First-principles data

| Formula | Symmetry | System | Functional | Remark | Result | measured |
|---|---|---|---|---|---|---|
| Hf2W2C3 | C2/m, no. 12 | - | PBEsol | - | mean atomic volume 12 Å³ per atom | - |
| SrO2 | C2/c, no. 15 | H_i defect | r2SCAN with HSE06 band edges | - | zero-phonon line (ZPL) for electron capture at q = 0 3.48 eV; Franck–Condon relaxation energy on electron trapping by the 0 charge state 1.15 eV; mean energy of the phonons coupled to electron capture by a center of charge 0 43 meV; lower bound to the Huang-Rhys S factor for electron capture at a centre in charge state 0 26.7; classical electron capture barrier for charge state 0 1.17 eV; PL peak position for radiative electron capture by the 0 charge state 2.32 eV | - |
| Na2LaSbTe4 | P2/m | - | PBEsol | - | hole effective mass (harmonic mean over directions) 0.320 m0; Voigt–Reuss–Hill shear modulus 16.12 GPa; Hill-averaged Young's modulus 40.91 GPa; ν (Hill average) 0.269; vL (polycrystal) 3.117 km/s; vt (polycrystal) 1.752 km/s | - |
| Cm InGa3N4(010) [wurtzite (11-20)] on Fd-3m Si(100) | - | - | r2SCAN+rVV10 | - | ideal work of separation 2.42 J/m^2; shortest interatomic distance across the interface 1.77 Å; dipole-induced potential shift at the interface -0.87 eV | - |
| Co2Al | Cmcm | - | r2SCAN | - | EFG tensor eigenvalue Vzz for Al -0.51 ×10²¹ V/m²; EFG asymmetry parameter η at the Al site 0.69; abs(CQ) for Al 1.82 MHz; highest nuclear quadrupole resonance frequency of aluminum 0.507 MHz | - |
| Y2Pd2Cu | Immm, no. 71 | - | r2SCAN | - | EFG tensor eigenvalue Vzz for Cu 6.01 ×10²¹ V/m²; EFG asymmetry parameter η at the Cu site 0.50; abs(CQ) for Cu 31.9 MHz; highest nuclear quadrupole resonance frequency of copper 16.6 MHz | - |
| Zr3Mn8Al | P3m1, no. 156 | - | r2SCAN | - | magnetic moment 0.0 μB per atom | - |
| Ti8NbBi2 | C2/m, no. 12 | - | r2SCAN | - | DOS at EF with SOC 0.44 per eV per atom | - |
| YSc3Hf | Pmma, no. 51 | - | r2SCAN | - | computed band gap in the presence of spin-orbit coupling 0.00 eV | - |
| Rb6BrCl2F3 | C2/m, no. 12 | - | r2SCAN+rVV10 shifted to the HSE06 gap | - | refractive index at 589 nm for light polarized along b 1.55; refractive index at 589 nm in a direction 49° from the a axis 1.55; refractive index at 34° from [001] at a wavelength of 589 nm 1.57 | - |
| WMoSeS3 | P3m1, no. 156 | - | r2SCAN+rVV10 | - | B/G 1.42; longitudinal acoustic velocity 4.06 km/s; S-wave velocity VS 2.45 km/s; average sound velocity 2.71 km/s; ΘD 304 K; amorphous limit of the lattice thermal conductivity 0.71 W/m-K | - |
| cubic Ca2Ge | - | - | r2SCAN | - | mean atomic volume 31 Å³ per atom | Ca2Ge (P63mc): volume 31.39 Å³/atom (diffraction) |
| La8PtAs3Te4 | R-3m | - | r2SCAN+rVV10 | - | DOS-weighted average of E − EF over occupied Te 5p states -3.53 eV | - |
| CaMg2Zr3N6 | Fddd | - | G0W0 with the Wannier-Mott model (from r2SCAN) | with the binding by the Wannier-Mott model | computed optical energy gap from BSE on top of G0W0 1.36 eV; G0W0-BSE energy of the first direct exciton 1.36 eV | - |
| Co3CuAl4 | P2/m | +3.6% uniaxial strain along [001] | PBEsol+DMFT | - | largest local d moment surviving at long times in the paramagnet 0.205 μ_B; largest instantaneous d-shell magnetic moment 1.358 μ_B; quasiparticle mass renormalisation 1.379 | - |
| Ca5MnN5 | Pbcm, no. 57 | - | HSE06 | - | computed energy band gap 2.2 eV | - |
| Ra4SeS3 | Cmmm, no. 65 | - | r2SCAN+rVV10 | - | mean Bader atomic volume of radium 32.7 Å^3; mean Bader atomic volume of selenium 43.5 Å^3; mean Bader atomic volume of sulfur 39.5 Å^3 | - |
| HfZrO4 | Pc, no. 7 | Y_Zr-Sc_Hf complex, ordered alloy | HSE06 | the host may rearrange around Sc_Hf–Y_Zr(+1); the host may rearrange around Sc_Hf(+1) | complex binding energy (Sc_Hf^+1 + Y_Zr^0 ⇌ (Sc_Hf–Y_Zr)^+1, energy released on pairing) 0.92 eV | - |
| BaTiO3 | R-3 | - | PBEsol | without LO-TO splitting | highest Γ-point phonon frequency 681 1/cm | BaTiO3 (P4mm): highest zone-centre phonon 515 cm⁻¹ (single crystal, Raman) |
| BaCeO2Cl | P4mm, no. 99 | - | r2SCAN+U | - | saturation magnetisation μ_0M_s 0.093 T | - |
| LaZrO2N | Pnma, no. 62 | - | r2SCAN | - | rigidity modulus 94 GPa; Young's modulus 240 GPa | - |
| VWCN | R-3m, no. 166 | - | vdW-DF-cx | doubtful: it includes the strain energy of another functional's geometry | ΔHf -0.4 eV atom⁻¹ | - |
| PbSb2Te4 | R-3m, no. 166 | - | vdW-DF3-opt2 | - | mean atomic volume 33 Å³ per atom | - |
| LaAu3F12 | R-3c, no. 167 | - | HSE06 | - | computed energy band gap 4.5 eV | - |
| Li2MnF6 | P-3m1, no. 164 | - | r2SCAN+U | - | DOS effective mass md* of the conduction band 19 m0; CB effective density of states at 300 K 2.1e+21 cm^-3; energy offset of the next same-spin conduction band 0.00 eV; energy distance to the bottom of the conduction band of opposite spin 0.75 eV; effective hole mass 6.6 m0; hole density-of-states effective mass 4.4 m0 | - |
| TiRhAs | Pnma | - | r2SCAN | - | per-axis rms displacement of Ti atoms from equilibrium at 298 K 0.073 Å; per-axis rms displacement of Rh atoms from equilibrium at 298 K 0.069 Å; per-axis rms displacement of As atoms from equilibrium at 298 K 0.066 Å | - |
| amorphous La58Hf42 oxide | - | - | r2SCAN | a learned potential made the glass | ε(0) 22.268 | - |
| α-PbO2-type SnO2 | Pbcn, no. 60 | (001) in-plane biaxial strain of +2.4% | LDA | - | ΔE vs. the undeformed cell 12.80 meV atom⁻¹; direction-averaged in-plane stress σip (positive for tension) 7.148 GPa | - |
| In3PAsSb | P-4m2, no. 115 | neutral Vac_In defect (next to 2 As and 2 P), 24-atom cell, μi = μi(pure element) | vdW-DF3-opt2 | doubtful: it includes the strain energy of another functional's geometry | formation energy E_f 3.3 eV | - |
| NiP4 | C2/c, no. 15 | - | r2SCAN | - | ΔHf -0.2 eV atom⁻¹ | - |
| Fe6In2SnPb3 | Imm2, no. 44 | at 9 GPa | PBEsol | not the ground state | spin polarization near the Fermi level -43.03 %; highest spin moment of any atom 1.785 μ_B | - |
| Ga4Sb3As | P-43m | Si on Ga's site, in the growth that favours it most | r2SCAN+rVV10 with HSE06 band edges | further charges may be stable | E_form at the VBM (q = +1) 0.33 eV; E_form at the VBM (q = 0) 0.78 eV | - |